[r2SCAN+U] tetragonal Ba₂HoWO₆ [#139] (remark: 4f moments left out): largest atomic magnetic moment = 0.41 Bohr magnetons, volume magnetization μ0M = 0.00 T, lowest energy among non-FM spin configurations, referenced to FM = -28 meV per magnetic atom
[r2SCAN, at 0 K, by one route] monoclinic Sr₂BiNbO₆ [#7]: spontaneous polarization Ps = 16.1 μC/cm²
[r2SCAN+rVV10] rhombohedral NaTlCl₃ [#146]: frequency of the softest optical mode at the Brillouin-zone center = 41 cm^-1, maximum phonon frequency ω_max at Γ (with NAC) = 268 cm^-1, reciprocal effective permittivity for polarons (1/ε∞ − 1/ε0) = 0.189
[PBE] zinc-blende cadmium telluride [#216], under biaxial strain of -0.5% in the (110) plane: computed lowest direct bandgap = 0.736 eV [experimental value: unstrained CdTe (zincblende, F-43m): band gap = 1.56 eV (300 K)]
[PBEsol] hexagonal Ta₃ReS₆ [#182], compare: mixture: volume calculated with the PBEsol functional = 16.78 A^3/atom, E_form at the PBEsol level = -1.032 eV per atom
[r2SCAN+rVV10] monoclinic Cs₂TeSe₃ [#8]: density ρ = 4.30 g/cm3, cohesive energy = 2.87 eV per atom
[vdW-DF-cx] tetragonal ScPbSe₂ [#123]: computed VBM–CBM gap = 0.00 eV
[HSE06] Na2GaH5 [I-42d]: computed VBM–CBM gap = 4.57 eV
[r2SCAN] monoclinic Sr₂PbWO₆ [#14]: average volume per atom = 15.0 A^3/atom
[r2SCAN+rVV10] vacancy-ordered double perovskite cesium titanium(IV) bromide: density ρ = 4.40 g/cm3, ΔE vs. competing phases = -82 meV per atom, cohesive energy = 3.46 eV per atom
[LDA] cubic LuRu [#221]: average volume per atom = 17.1 A^3/atom [experimental value: volume = 18.45 Å³/atom (diffraction)]
[optB86b-vdW] trigonal Hg₃In₂Se₆ [#157]: density ρ = 6.68 g/cm3, ΔE vs. competing phases = 35 meV per atom
[r2SCAN] BaMgSi [P213]: density ρ = 3.33 g/cm3, ΔE vs. competing phases = 88 meV per atom, cohesive energy = 3.19 eV per atom [experimental value: BaMgSi (anti-PbFCl type, P4/nmm): density = 3.76 g/cm³ (from cell volume, X-ray)]
[r2SCAN+rVV10 with independent particles and HSE06's gap, at 589 nm] orthorhombic BaSn₂S₅ [#56]: optical birefringence at λ = 589 nm (provided ħω is below the direct bandgap) = 0.116, refractive index at 589 nm (for photon energies below the direct gap) = 2.72
[PBEsol, for the best-conducting or the mean polarisation] CaAu3P2 [P63/mmc], wavelength: 633, thickness: 10: energy of the lowest-lying plasmon mode for the most conducting or the mean polarization = 1.66 eV, photon energy for an interband contribution of 1 to the imaginary permittivity (light polarized along the best-conducting direction or polarization-averaged) = 0.36 eV
[r2SCAN] MnPt7 [Fm-3m]: density ρ = 19.41 g/cm3, ΔE vs. competing phases = -2 meV per atom, cohesive energy = 5.65 eV per atom, DOS(EF) = 1.15 per eV per atom
[r2SCAN] Lu2NbO5(OH) [P2/c]: density ρ = 8.00 g/cm3, ΔE vs. competing phases = 58 meV per atom, cohesive energy = 6.58 eV per atom
[PBE] cubic LiMnNiGe [#216]: density ρ = 6.43 g/cm3, cohesive energy = 3.67 eV per atom, DOS(EF) = 0.58 per eV per atom
[at 0 K, r2SCAN+rVV10] orthorhombic Sr₂SnSe₃ [#44]: maximum rij^S = 97.90 pm/V, maximum clamped electro-optic figure of merit n³r = 2929.3 pm/V, highest ratio of constant-strain n³r to relative permittivity along the field = 69.18 pm/V
[r2SCAN] TaWC2 [P63/mmc]: ΔEf = -0.24 eV per atom
[HSE06] monoclinic Pb₂Mg₅Se₇ [#12]: computed VBM–CBM gap = 2.36 eV
[PBE] trigonal MgZnO₂ [#156], substitutional F on the O site (F_{O}) (next to 3 Mg and 1 Zn), substitution level 1/18: energy of substitution = 0.35 eV
[r2SCAN] monoclinic titanium dioxide [#12]: density ρ = 3.38 g/cm3, ΔE vs. competing phases = 65 meV per atom, cohesive energy = 6.72 eV per atom [experimental value: TiO2 (phase not stated): density = 4.1 g/cm³, cohesive energy = 6.45 eV per atom (heats of formation)]
[HSE06] RbInW2O8 [P-3m1]: average volume per atom = 19.5 A^3/atom [experimental value: volume = 18.70 Å³/atom (diffraction)]